As measured, Pr2Mn3Cu9As7 (P-6, 21 atoms per cell, 173 K, diffraction) is found to have a cell volume V of 339 Å³.

MnS (α, rock-salt (B1), Fm-3m, Z = 4, above the Neel temperature) was studied experimentally, and its cell volume V equals 142 Å³.

Ti8Bi9 (tetragonal Ti8Bi9 type, P4/nmm, 34 atoms per cell, X-ray diffraction) was studied experimentally, and its cell volume V equals 779 Å³.

As measured, Na2ZnGe2S6 (Cc, 44 atoms per cell, 293 K, diffraction) is found to have a cell volume V of 998 Å³.

KTbS2 (R-3m, hexagonal axes, Z = 3, 295 K, diffraction) was studied experimentally, and its cell volume V equals 311 Å³.

As measured, Cs2UCrI2O12 (P21/c, 72 atoms per cell, 193 K, diffraction) is found to have a cell volume V of 1330 Å³.

As measured, ZrB2 (AlB2 type, P6/mmm, 3 atoms per cell, approximate) is found to have a cell volume V of 31 Å³.

As measured, CsPbBr3 (orthorhombic perovskite, Pnma, 20 atoms per cell, 300 K, Pbnm setting, powder XRD) is found to have a cell volume V of 797 Å³.

SiB2Mo5 (I4/mcm, 32 atoms per cell, diffraction) was studied experimentally, and its cell volume V equals 399 Å³.

MgAl2O4 (Fd-3m, Z = 8, polycrystal, powder X-ray diffraction) was studied experimentally, and its cell volume V equals 525 Å³.

As measured, In2Se3 (P61, Z = 6, diffraction) is found to have a cell volume V of 847 Å³.

As measured, HoAsO4 (zircon, I41/amd, 24 atoms per cell) is found to have a cell volume V of 314 Å³.

As measured, BiOI (tetragonal, P4/nmm, Z = 2) is found to have a cell volume V of 148 Å³.

EuF3 (Pnma, Z = 4, diffraction) was studied experimentally, and its cell volume V equals 204 Å³.

As measured, Y2MgCu2 (P4/mbm, Z = 2, X-ray diffraction) is found to have a cell volume V of 218 Å³.

ZrSiO4 (zircon, I41/amd, 24 atoms per cell, single crystal, high (undamaged) zircon) was studied experimentally, and its cell volume V equals 260 Å³.

As measured, ZrFeSi (Pnma, Z = 4, single crystal, single-crystal X-ray diffraction) is found to have a cell volume V of 181 Å³.

FeHgSb2H18C6Se5N4 (P-1, 74 atoms per cell, 296 K, diffraction) was studied experimentally, and its cell volume V equals 935 Å³.

As measured, CeRhPb (P-62m, Z = 3) is found to have a cell volume V of 205 Å³.

SrAl2O4 (P63, Z = 6, diffraction) was studied experimentally, and its cell volume V equals 586 Å³.

NaC (I41/acd, Z = 16, diffraction) was studied experimentally, and its cell volume V equals 576 Å³.

As measured, TiIr (P4/mmm, 2 atoms per cell, diffraction) is found to have a cell volume V of 29 Å³.

Mn (α, I-43m, 58 atoms per cell) was studied experimentally, and its cell volume V equals 705 Å³.

As measured, Al4Ba (tetragonal, I4/mmm, 10 atoms per cell) is found to have a cell volume V of 230 Å³.

Mg2Ni (P6222, Z = 6, diffraction) was studied experimentally, and its cell volume V equals 310 Å³.

As measured, PbO2 (plattnerite, P42/mnm, Z = 2) is found to have a cell volume V of 83 Å³.

As measured, FeHg2C4Br2O4 (Fdd2, 208 atoms per cell, diffraction) is found to have a cell volume V of 4380 Å³.

As measured, YPd3 (Pm-3m, 4 atoms per cell, diffraction) is found to have a cell volume V of 67 Å³.

ZrVSi (P4/nmm, 6 atoms per cell, diffraction) was studied experimentally, and its cell volume V equals 98 Å³.

As measured, Zr3InC2 (P63/mmc, 12 atoms per cell) is found to have a cell volume V of 197 Å³.

K2MgH4 (I4/mmm, 14 atoms per cell, diffraction) was studied experimentally, and its cell volume V equals 221 Å³.

As measured, SmTiGe (P4/nmm, 6 atoms per cell, diffraction) is found to have a cell volume V of 129 Å³.